compound & symmetry & case & experimental value & theory & remark & computed E_gap [eV] \\
\hline
BGaAlP3 & P3m1, #156 & - & - & HSE06 & - & 1.75 \\
FeLaCaSbO6 & P1, #1 & - & - & HSE06 & - & 2.71 \\
AuBiTe & P3m1, #156 & - & - & r2SCAN+rVV10 & - & 0.00 \\
Ag3Bi3TiS8 & R-3m & - & - & HSE06 & - & 1.24 \\
In5CoLu & P4/mmm, #123 & - & - & MS1 & - & 0.00 \\
V2Mg2CuO8 & P21/c, #14 & - & - & r2SCAN+U+rVV10 & - & 2.13 \\
LiC2HO2 & P-1, #2 & (010) face, 14.1 Å thick film & - & PBEsol & - & 2.94 \\
LiGe2As3 & Imm2, #44 & - & - & HSE06 & doubtful & 0.37 \\
Ga2Sc2YN5 & R3m, #160 & in the YSc2In2N5 lattice & - & PBEsol & - & 0.94 \\
MoTaTe4 & Pmn21, #31 & - & - & HSE06 & - & 0.00 \\
YSrCsCl6 & P312, #149 & - & - & HSE06 & - & 6.88 \\
PbSn4GeS2Te4 & Cm, #8 & - & - & LDA & - & 0.24 \\
MnFe5P6O24 & P1, #1 & - & - & r2SCAN+U & - & 1.22 \\
Bi2Se2Te & Pm, #6 & - & Bi2Se2Te (alloy, R-3m): band gap 0.25 eV (ARPES at 10-80 K) & HSE06+D3(BJ) & - & 0.62 \\
BiGd3O7 & P-1, #2 & - & - & HSE06 & - & 2.88 \\
CuCoEr & Imma, #74 & - & - & HSE06 & doubtful: it relaxed to a cell whose proportions differ from the given one's by over 8% & 0.00 \\